magnesium germanium nitride (P3m1) by AM05 → calculated band gap 0.27 eV [lab value: MgGeN2 (Pna21): band gap 4.28 eV (film, optical transmittance)]
ordered Rb2Se0.5S0.5 (P4/mmm) by hybrid DFT (HSE06) → calculated band gap 2.83 eV
LiSnBr3 (Cmc2_1) by hybrid DFT (HSE06) → calculated band gap 3.55 eV
CsAgBe2F6 (C2/c) by hybrid DFT (HSE06) → calculated band gap 5.39 eV
stannite-type copper zinc germanium selenide, using the Cu2ZnSnSe4 cell parameters by hybrid DFT (HSE06) → calculated band gap 0.61 eV [lab value: unstrained Cu2ZnGeSe4 (tetragonal): band gap 1.63 eV]
CuSnSb (P3m1) by hybrid DFT (HSE06) (remark: doubtful: it relaxed to a cell whose proportions differ from the given one's by over 8%) → calculated band gap 0.00 eV
magnesium boron nitride (P4/mmm), (001) biaxial strain, ε = -3% by hybrid DFT (HSE06) → calculated band gap 1.59 eV
CaLaCu2Si4 (Amm2) by DFT (LDA) → calculated band gap 0.00 eV
LiTbW2O8 (P2/c) by DFT (r2SCAN) (remark: 4f levels left out) → calculated band gap 4.05 eV
ordered HgSe0.25S0.75 (P-43m) by DFT (PBEsol) → calculated band gap 0.00 eV
Ti2MnSi2 (P4/mbm) by DFT (r2SCAN) → calculated band gap 0.00 eV
TlPuO2(CO3) (P63/mmc) by hybrid DFT (HSE06) → calculated band gap 4.49 eV
Sc3Au2Zn9 (Immm) by DFT (r2SCAN) → calculated band gap 0.00 eV
Cs2NiPo2(0 1 0) (Immm), 4.2 Å thick layer by HSE12 (remark: doubtful: the gap is so narrow that the bands may be crossed or inverted) → calculated band gap 0.14 eV
Sr3BiO6 (R-3) by DFT (r2SCAN) → calculated band gap 0.00 eV
RbKNaBP2 (C2/m) by hybrid DFT (HSE06) → calculated band gap 2.59 eV
Pt4Bi3Sb5 (P-1) by DFT (r2SCAN) → calculated band gap 0.00 eV
Sb(BO3)(TeO3) (P-1) by DD-RSH-CAM with spin-orbit coupling → calculated band gap 5.47 eV
nickel arsenic sulfide (P2_1/c) by hybrid DFT (HSE06) → calculated band gap 0.00 eV
C3H4N9O3Rb (P-1) by hybrid DFT (HSE06) → calculated band gap 3.63 eV
Tl3OF (P2_1/m) by hybrid DFT (HSE06) → calculated band gap 1.08 eV
Ba(OCN)I (Pnma) by hybrid DFT (HSE06) → calculated band gap 5.66 eV
NaAlGe (P4/nmm) by DFT (r2SCAN) → calculated band gap 0.00 eV
Cu3(SeO3)2I2 (C2/m) by r2SCAN+U+rVV10 → calculated band gap 0.92 eV